BaSrH₃ [P3m1, No. 156] was studied in r2SCAN, where its calculated energy band gap equals 0.00 eV.
Zr₂N₂ICl [Pmmn, No. 59] was studied in r2SCAN+rVV10, where its heat of formation equals -1.89 eV/atom.
Within PBE, Sr₂MgWO₆ [I4/m, No. 87] is found to have a ρ_calc of 6.26 g/cm3, a decomposition energy ΔE_d (compound minus competing phases) of -38 meV atom⁻¹ and an atomization energy per atom of 5.94 eV/atom.
α-Ti [P63/mmc] (-1.2% biaxial strain in the (0001) plane) was studied in PET-OMAD-S (machine-learned potential), where its lowest ω_opt(Γ) (< 0 if imaginary) equals 126.0 1/cm.
Within r2SCAN+rVV10, TiSb₂O₆ [P3, No. 143] is found to have a heat of formation of -2.07 eV/atom.
Within r2SCAN+rVV10, CuThNS [P4/nmm] is found to have a heat of formation of -1.52 eV/atom.
La₃Ru₂CuI [R3m, No. 160] was studied in r2SCAN, where its heat of formation equals -0.52 eV/atom.
Within r2SCAN, Ho₃In [Pm3̄m, No. 221] (remark: 4f moments left out) is found to have a net magnetic moment μ of 0.36 μB/atom.
Within HSE06@PBE, BaAlGeH [P3m1, No. 156] (-1% biaxial strain in the (0001) plane) is found to have a calculated direct band gap of 1.777 eV.
InCrF₄ [P4/mmm, No. 123] (element: Cr) was studied in PBEsol+U+V (U and V by linear response), where its PBEsol+U+V max. site moment equals 2.38 μB.
Within PBEsol, Hf₂ZrC₃ [P3̄m1, No. 164] (on the lattice of Hf2TiC3) is found to have an average nearest-neighbor distance ⟨d_NN⟩ of 2.251 angstrom and a Zr-site bond length averaged over the 6 nearest neighbours of 2.268 angstrom.
LiSrBi [P6₃/mmc, No. 194] was studied in HSE06, where its calculated energy band gap equals 1.18 eV.
Within r2SCAN, Mg₆Ni₂Sn [Immm, No. 71] is found to have a calculated energy band gap of 0.00 eV.
InVF₆ [Imma, No. 74] was studied in PET-OMat, Reuss's bound at 300 K (on a structure that the potential relaxed and DFT didn't), where its MLFF Reuss bound on the bulk modulus at T = 300 K equals 44 GPa.
Within r2SCAN+U, CuCrO₄ [Cmcm, No. 63] is found to have a ρ_calc of 4.28 g/cm3.
CsK₂Pd₂H₃ [I4/mmm, No. 139] was studied in r2SCAN, where its net magnetic moment μ equals 0.00 μB/atom.
Within vdW-DF, 3R-CuAlO₂ is found to have a V/N of 10.6 Å^3/atom. In experiments on it, the volume is 10.04 Å³/atom (diffraction).
SrCaZn₂F₈ [I4̄, No. 82] was studied in r2SCAN+rVV10, where its calculated smallest direct gap equals 5.85 eV.
Within r2SCAN, SnClF [Aem2, No. 39] is found to have a net magnetic moment μ of 0.00 μB/atom.
Na₂ZnSiO₄ [Pc, No. 7] was studied in HSE06, where its calculated smallest direct gap equals 5.30 eV.
Within PBEsol, BeCdSeTe [Pmm2, No. 25] is found to have a Debye temperature Θ_D from the average sound velocity of 239.0 K.
Within r2SCAN, Ca₃ErGa₂ [Pmc2₁, No. 26] is found to have a mean linear thermal expansion coefficient at 300 K within the full quasi-harmonic approximation (r2SCAN) of 17.7 ×10⁻⁶ K⁻¹, a degree of cancellation of the positive thermal expansivity contribution by negative-γ phonon modes at T = 300 K (r2SCAN meta-GGA) of 0.0 % and a (∂T/∂P)_S at 300 K (r2SCAN) of 10.1 K/GPa.
A free-standing 2D crystal of SrBiS₂F [P4/nmm, No. 129] (1 layer) was studied in optB88-vdW, where its cleavage energy equals 0.61 J m-2.
NaNi₃AlO₅ [P2/m, No. 10] was studied in r2SCAN, where its net magnetic moment μ equals 0.00 μB/atom.